| Crystal | Space group | System | Functional | Remark | Result | observed |
|---|---|---|---|---|---|---|
| C$_2$N$_2$O$_6$S$_2$ | No. 15 | at 6 GPa | LDA | - | mean electron effective mass 2.57 electron masses | - |
| TaWMo$_4$Al$_2$ | No. 166 | - | GGA-PBEsol | - | density of states within about 0.2 eV of the Fermi level 0.871 states/eV per atom; shear modulus (Hill average) 67.85 GPa; Young's modulus (Hill average) 185.0 GPa; elastic constant C11 351.0 GPa; elastic constant C12 176.1 GPa; elastic constant C13 149.4 GPa | - |
| LuBiCl$_6$ | No. 148 | - | HSE06 | - | calculated band gap 4.63 eV | - |
| MgCo6Ge6 | Immm | - | r²SCAN | - | unscreened plasma energy of free electrons 3.96 eV; least unscreened plasma energy over polarisations 1.84 eV; lowest plasmon 18.90 eV; sunlight absorbed by an opaque piece 47 %; daylight through a 10 nm film 32 %; width of hyperbolic range 0.55 eV | - |
| Ba3SrS4 | P4/mmm | (001) surface, ending in BaS over SrS, from the bulk band edges | HSE06 | - | surface electron affinity 1.59 eV | - |
| hexagonal chromium disilicide | - | - | GGA-PBEsol | - | lowest optical phonon at the zone centre (negative if imaginary) 205.4 cm⁻¹ | - |
| Cs$_2$Pt(CN)$_4$ | No. 74 | - | r²SCAN | - | energy above hull 0.0 meV/atom; cohesive energy 5.44 eV/atom; density 3.57 g/cm³; formation energy with spin-orbit coupling -0.281 eV/atom | - |
| LiF (lithium fluoride) | No. 139 | - | HSE06 | - | calculated band gap 9.31 eV | LiF (Fm-3m): optical gap = 12.61 eV (at an unstated temperature) |
| Ba2GdNbO6 | I4/m | - | Meep, on r2SCAN with the gap of HSE06 | - | wire-grid extinction ratio at 365 nm 0.0 dB; wire-grid transmittance at 365 nm 96 % | - |
| CaYbZn$_4$ | No. 44 | - | r²SCAN | - | states at the Fermi level 0.63 per eV per atom | - |
| CaIrAs | No. 198 | - | r²SCAN | - | volume 21.6 Å³ per atom | - |
| Cu$_3$AsSe$_3$S | No. 8 | positive charge carriers (holes) | r2SCAN with spin–orbit coupling | The undoped crystal's own electrons and holes change the coefficient by 10 μV/K or more up to 10²¹ per cm³ at 300 K, up to 10²¹ at 600 K and up to 10²¹ at 900 K, and the second set's often at heavier doping and lower temperature too. Those values hang on the overlap, and on giving electrons and holes the same relaxation time. r2SCAN can close a real gap. HSE06 gives these bands no gap | Seebeck coefficient at 300 K (doping 1e+18 per cm³) 26 μV/K; Seebeck coefficient at 300 K (doping 1e+19 per cm³) 26 μV/K; Seebeck coefficient at 300 K (doping 1e+20 per cm³) 27 μV/K; Seebeck coefficient at 300 K (doping 1e+21 per cm³) 27 μV/K | - |